Simulation summary

| Crystal | Symmetry | Theory | Incompressibility [GPa] | experiment |
|---|---|---|---|---|
| Mg2MnF6 | P42/mnm | r²SCAN+U | 102 | - |
| monoclinic Co$_3$Ni$_4$Pd | P2/m | PET-OMat-S (machine-learned potential) | 183 | - |
| monoclinic Ba$_3$In$_4$Mg$_2$ | C2/m | DFT-r2SCAN | 29 | - |
| hexagonal HfNiP | P$\bar{6}$m2 | DFT-r2SCAN | 194 | - |
| monoclinic LuO$_3$Ti | Cc | r²SCAN+U | 167 | - |
| MgGaS2Cl | R3m | r²SCAN+rVV10 | 37 | - |
| tetragonal Pt$_4$Si$_3$Sr$_2$Ta | P$\bar{4}$m2 | DFT-r2SCAN | 136 | - |
| monoclinic AlFeLa | C2/m | DFT-r2SCAN | 56 | - |
| tetragonal In$_3$S$_6$Sc | I4$_1$/amd | r²SCAN+rVV10 | 60 | - |
| tetragonal Hf$_3$MgPd$_4$ | P4/mmm | DFT-r2SCAN | 141 | - |
| MgNbPt2 | P4/mmm | PET-OMAD-S (machine-learned potential) | 162 | - |
| tetragonal Al$_2$Te$_3$ (aluminium telluride) | I4$_1$md | DFT-r2SCAN | 21 | - |
| tetragonal ordered CdTe$_{0.2}$Se$_{0.8}$ | I$\bar{4}$ | DFT-r2SCAN | 49 | - |
| cubic yttrium oxide fluoride | F$\bar{4}$3m | DFT-r2SCAN | 156 | - |
| cubic CoGaRhTi | F$\bar{4}$3m | PET-OMat-S (machine-learned potential) | 183 | - |
| rhombohedral CaNi$_4$O$_8$ | R$\bar{3}$m | r²SCAN+U | 107 | - |
| Pt2BrCl5I2 | Cm | rVV10 | 31 | - |
| monoclinic Al$_3$O$_6$Y | Pc | DFT-r2SCAN | 166 | - |
| tetragonal AlLa$_2$Pd$_3$Zn$_4$ | P$\bar{4}$m2 | DFT-r2SCAN | 92 | - |
| tetragonal InMgRh$_4$Sc$_2$ | P4/mmm | DFT-r2SCAN | 152 | - |
| tetragonal Al$_2$CuIr$_2$MgTi$_2$ | P$\bar{4}$m2 | DFT-r2SCAN | 175 | - |
| La3NbO4Se2F2 | Pnma | DFT-r2SCAN | 103 | - |
| TaNbC2 | R3m | DFT-r2SCAN | 315 | - |
| cubic AuCaCu$_4$ | F$\bar{4}$3m | DFT-r2SCAN | 109 | - |
| trigonal CoNi$_9$Pt$_2$ | P$\bar{3}$m1 | EAM (force field) | 202 | - |
| orthorhombic SnZr$_4$ | Imma | DFT-r2SCAN | 103 | - |
| orthorhombic P$_4$PdSr$_3$ | Immm | DFT-r2SCAN | 62 | - |
| tetragonal AgAl$_4$IrNi$_2$ | I4mm | PET-OMat-S (machine-learned potential) | 150 | - |
| rock-salt rubidium bromide | Fm$\bar{3}$m | r²SCAN+rVV10 | 16 | bulk modulus 13.8 GPa |
| tetragonal AuCu$_5$Pd$_2$ | I4/mmm | DFT-r2SCAN | 167 | - |
| orthorhombic CsCuLa$_2$Se$_4$ | Cmcm | r²SCAN+rVV10 | 46 | - |
| tetragonal GeMn$_6$Po$_4$ | I4/mmm | r²SCAN+rVV10 | 24 | - |